VCrPt6 [P4/mmm] by r2SCAN meta-GGA (remark: metallic, and in good metals electrons carry most of the heat) => Pugh's ratio B/G 2.29, longitudinal wave speed cL 4.68 km s⁻¹, vt 2.46 km s⁻¹, average sound velocity 2.75 km s⁻¹, Debye temp. 334 K, κ_min 0.89 W/m-K
Rb3PuO4(OH)2·H2O [P21/c] by r2SCAN meta-GGA => Pugh's ratio B/G 2.63, longitudinal wave speed cL 3.04 km s⁻¹, vt 1.53 km s⁻¹, average sound velocity 1.71 km s⁻¹, Debye temp. 209 K, κ_min 0.57 W/m-K
SRO (SrRuO3) [Cmcm] by r2SCAN meta-GGA => Pugh's ratio B/G 1.80, longitudinal wave speed cL 6.72 km s⁻¹, vt 3.79 km s⁻¹, average sound velocity 4.22 km s⁻¹, Debye temp. 546 K, κ_min 1.5 W/m-K [expt.: SrRuO3 (Pnma): longitudinal speed of sound 6.312 km/s (polycrystal, 295 K, experimental column of Table IV), transverse speed of sound 3.083 km/s (polycrystal, 295 K, experimental column of Table IV); SrRuO3 (orthorhombic distorted perovskite, Pnma): Debye temperature 368 K (ceramic, calorimetric, thermal relaxation calorimetry)]
MgTaB4 [Immm] by r2SCAN meta-GGA (remark: metallic, and in good metals electrons carry most of the heat) => Pugh's ratio B/G 1.08, longitudinal wave speed cL 8.40 km s⁻¹, vt 5.41 km s⁻¹, average sound velocity 5.94 km s⁻¹, Debye temp. 845 K, κ_min 2.4 W/m-K
BaAu2Al2 [C2/c] by r2SCAN meta-GGA (remark: metallic, and in good metals electrons carry most of the heat) => Pugh's ratio B/G 3.07, longitudinal wave speed cL 3.49 km s⁻¹, vt 1.66 km s⁻¹, average sound velocity 1.87 km s⁻¹, Debye temp. 191 K, κ_min 0.45 W/m-K
rock-salt RbBr [Fm-3m] by r2SCAN+rVV10 => Pugh's ratio B/G 2.11, longitudinal wave speed cL 2.74 km s⁻¹, vt 1.48 km s⁻¹, average sound velocity 1.65 km s⁻¹, Debye temp. 143 K, κ_min 0.27 W/m-K [expt.: longitudinal speed of sound 2.58 km/s (298 K), transverse speed of sound 1.387 km/s (rock salt, single crystal, 295 K, Hill average of single-crystal constants, ultrasonic pulse), Debye temperature 136.5 K (from elastic constants, ultrasonic elastic constants at low temperature)]
uranyl selenate (UO2(SeO4)) [P21/c] by r2SCAN meta-GGA => Pugh's ratio B/G 1.00, longitudinal wave speed cL 2.99 km s⁻¹, vt 1.96 km s⁻¹, average sound velocity 2.14 km s⁻¹, Debye temp. 255 K, κ_min 0.61 W/m-K
Ni5Ga [Cmmm] by r2SCAN meta-GGA (remark: metallic, and in good metals electrons carry most of the heat) => Pugh's ratio B/G 2.27, longitudinal wave speed cL 5.95 km s⁻¹, vt 3.14 km s⁻¹, average sound velocity 3.51 km s⁻¹, Debye temp. 471 K, κ_min 1.4 W/m-K
CaLaNi2Al4 [Amm2] by r2SCAN meta-GGA (remark: metallic, and in good metals electrons carry most of the heat) => Pugh's ratio B/G 1.74, longitudinal wave speed cL 5.44 km s⁻¹, vt 3.10 km s⁻¹, average sound velocity 3.45 km s⁻¹, Debye temp. 383 K, κ_min 0.90 W/m-K
Pt7Zn12 [Pbam] by r2SCAN meta-GGA (remark: metallic, and in good metals electrons carry most of the heat) => Pugh's ratio B/G 2.75, longitudinal wave speed cL 4.31 km s⁻¹, vt 2.13 km s⁻¹, average sound velocity 2.39 km s⁻¹, Debye temp. 291 K, κ_min 0.80 W/m-K
BeAlSiO4(OH) [P21/c] by r2SCAN meta-GGA => Pugh's ratio B/G 1.57, longitudinal wave speed cL 9.72 km s⁻¹, vt 5.70 km s⁻¹, average sound velocity 6.32 km s⁻¹, Debye temp. 917 K, κ_min 2.8 W/m-K
Ba2ScZrO6 [Fm-3m] by r2SCAN meta-GGA (remark: metallic, and in good metals electrons carry most of the heat) => Pugh's ratio B/G 1.80, longitudinal wave speed cL 6.59 km s⁻¹, vt 3.72 km s⁻¹, average sound velocity 4.14 km s⁻¹, Debye temp. 502 K, κ_min 1.3 W/m-K
YMnSi2 [P21/m] by r2SCAN meta-GGA (remark: metallic, and in good metals electrons carry most of the heat) => Pugh's ratio B/G 1.43, longitudinal wave speed cL 6.32 km s⁻¹, vt 3.80 km s⁻¹, average sound velocity 4.20 km s⁻¹, Debye temp. 483 K, κ_min 1.2 W/m-K
Ba2SbS3 [Immm] by r2SCAN+rVV10 (remark: metallic, and in good metals electrons carry most of the heat) => Pugh's ratio B/G 1.87, longitudinal wave speed cL 4.11 km s⁻¹, vt 2.30 km s⁻¹, average sound velocity 2.56 km s⁻¹, Debye temp. 247 K, κ_min 0.51 W/m-K
Co2IrSb6 [P-31m] by r2SCAN meta-GGA (remark: metallic, and in good metals electrons carry most of the heat) => Pugh's ratio B/G 1.81, longitudinal wave speed cL 4.52 km s⁻¹, vt 2.55 km s⁻¹, average sound velocity 2.84 km s⁻¹, Debye temp. 304 K, κ_min 0.69 W/m-K
C14H20CoSi2 [P21] by r2SCAN+rVV10 => Pugh's ratio B/G 1.77, longitudinal wave speed cL 3.57 km s⁻¹, vt 2.02 km s⁻¹, average sound velocity 2.25 km s⁻¹, Debye temp. 318 K, κ_min 0.95 W/m-K
C7H14ClNS2Sn [P-1] by r2SCAN+rVV10 => Pugh's ratio B/G 2.08, longitudinal wave speed cL 3.09 km s⁻¹, vt 1.67 km s⁻¹, average sound velocity 1.87 km s⁻¹, Debye temp. 251 K, κ_min 0.73 W/m-K
Ni3Al7 [Im-3m] by r2SCAN meta-GGA (remark: metallic, and in good metals electrons carry most of the heat) => Pugh's ratio B/G 1.68, longitudinal wave speed cL 7.32 km s⁻¹, vt 4.21 km s⁻¹, average sound velocity 4.68 km s⁻¹, Debye temp. 573 K, κ_min 1.5 W/m-K
ScAgSn [P-62m] by r2SCAN meta-GGA (remark: metallic, and in good metals electrons carry most of the heat) => Pugh's ratio B/G 2.07, longitudinal wave speed cL 4.50 km s⁻¹, vt 2.44 km s⁻¹, average sound velocity 2.72 km s⁻¹, Debye temp. 292 K, κ_min 0.68 W/m-K
Y8SnSb3Te4 [R-3m] by r2SCAN+rVV10 (remark: metallic, and in good metals electrons carry most of the heat) => Pugh's ratio B/G 1.65, longitudinal wave speed cL 4.40 km s⁻¹, vt 2.55 km s⁻¹, average sound velocity 2.83 km s⁻¹, Debye temp. 273 K, κ_min 0.55 W/m-K
rhombohedral lanthanum oxyfluoride [R-3m] by r2SCAN meta-GGA => Pugh's ratio B/G 2.22, longitudinal wave speed cL 5.62 km s⁻¹, vt 2.98 km s⁻¹, average sound velocity 3.33 km s⁻¹, Debye temp. 394 K, κ_min 1.0 W/m-K
MnCu4Zn5 [P4/mmm] by r2SCAN meta-GGA (remark: metallic, and in good metals electrons carry most of the heat) => Pugh's ratio B/G 2.81, longitudinal wave speed cL 4.70 km s⁻¹, vt 2.31 km s⁻¹, average sound velocity 2.59 km s⁻¹, Debye temp. 330 K, κ_min 0.95 W/m-K
CaYCuTe2Se [Cmcm] by r2SCAN+rVV10 => Pugh's ratio B/G 1.89, longitudinal wave speed cL 3.98 km s⁻¹, vt 2.22 km s⁻¹, average sound velocity 2.47 km s⁻¹, Debye temp. 249 K, κ_min 0.54 W/m-K
Hf2TiInC [P4/mmm] by r2SCAN meta-GGA (remark: metallic, and in good metals electrons carry most of the heat) => Pugh's ratio B/G 1.75, longitudinal wave speed cL 5.08 km s⁻¹, vt 2.89 km s⁻¹, average sound velocity 3.21 km s⁻¹, Debye temp. 370 K, κ_min 0.90 W/m-K